With revPBE+D3, we obtain for β-cobalt aluminide an isotropic shear modulus of 141 GPa, an isotropic Young's modulus of 344 GPa, an isotropic Poisson's ratio of 0.216, an elastic constant C11 of 346 GPa, an elastic constant C12 of 130 GPa and an elastic constant C13 of 130 GPa. Measurements on CoAl (Pm-3m) find a Young's modulus of 294 GPa (B2). With vdW-DF3-opt2, we obtain for wolframite InTaO4 [P2/c] an isotropic shear modulus of 70.5 GPa, an isotropic Young's modulus of 187 GPa, an isotropic Poisson's ratio of 0.324, an elastic constant C11 of 250 GPa, an elastic constant C12 of 148 GPa and an elastic constant C13 of 145 GPa. Calculations on rhombohedral bismuth selenide [R-3m] with r2SCAN0 yield an isotropic shear modulus of 14.9 GPa, an isotropic Young's modulus of 37.6 GPa, an isotropic Poisson's ratio of 0.260, an elastic constant C11 of 82.4 GPa, an elastic constant C12 of 23.6 GPa and an elastic constant C13 of 12.2 GPa. Experimentally, Bi2Se3 (R-3m) has a Young's modulus of 70 GPa (film, on c-plane sapphire, approximate, Berkovich nanoindentation). Calculations on α-zirconium with PBE+D3 yield an isotropic shear modulus of 34.6 GPa, an isotropic Young's modulus of 93.0 GPa, an isotropic Poisson's ratio of 0.344, an elastic constant C11 of 153 GPa, an elastic constant C12 of 66.1 GPa and an elastic constant C13 of 70.3 GPa. Experimentally, it has a shear modulus of 36.4 GPa (single crystal, Hill average of measured single-crystal constants), a Young's modulus of 94.5 GPa (hexagonal, 298 K), a Poisson's ratio of 0.35 (α), a C11 of 143.4 GPa (hcp, single crystal, 298 K), a C12 of 72.8 GPa (single crystal, ultrasonic) and a C13 of 65.3 GPa (single crystal, 298 K). Calculations on LiGdF4 [I41/a] with PBEsol yield an isotropic shear modulus of 30.4 GPa, an isotropic Young's modulus of 81.1 GPa, an isotropic Poisson's ratio of 0.332, an elastic constant C11 of 113 GPa, an elastic constant C12 of 53.9 GPa and an elastic constant C13 of 62.1 GPa. Calculations on hcp zinc with r2SCAN+D4 yield an isotropic shear modulus of 47.0 GPa, an isotropic Young's modulus of 119 GPa, an isotropic Poisson's ratio of 0.268, an elastic constant C11 of 207 GPa, an elastic constant C12 of 51.8 GPa and an elastic constant C13 of 70.8 GPa. As measured, it has a shear modulus of 43 GPa (293 K), a Young's modulus of 104.5 GPa (hcp), a Poisson's ratio of 0.249 (hcp, polycrystal, 293 K), a C11 of 163.5 GPa (single crystal), a C12 of 36 GPa (hexagonal, single crystal) and a C13 of 53 GPa (single crystal, 300 K). Calculations on rock-salt PbSe [Fm-3m] with vdW-DF3-opt2 yield an isotropic shear modulus of 29.1 GPa, an isotropic Young's modulus of 73.5 GPa, an isotropic Poisson's ratio of 0.263, an elastic constant C11 of 134 GPa, an elastic constant C12 of 10.7 GPa and an elastic constant C13 of 10.7 GPa. As measured, it has a shear modulus of 25.4 GPa, a Young's modulus of 66.9 GPa (clausthalite), a Poisson's ratio of 0.29 (300 K, ultrasonic pulse-echo), a C11 of 124 GPa (cubic) and a C12 of 19 GPa (300 K). Calculations on cobalt carbonate (CoCO₃) [R-3c] with AM05 yield an isotropic shear modulus of 60.8 GPa, an isotropic Young's modulus of 158 GPa, an isotropic Poisson's ratio of 0.299, an elastic constant C11 of 263 GPa, an elastic constant C12 of 112 GPa and an elastic constant C13 of 84.0 GPa.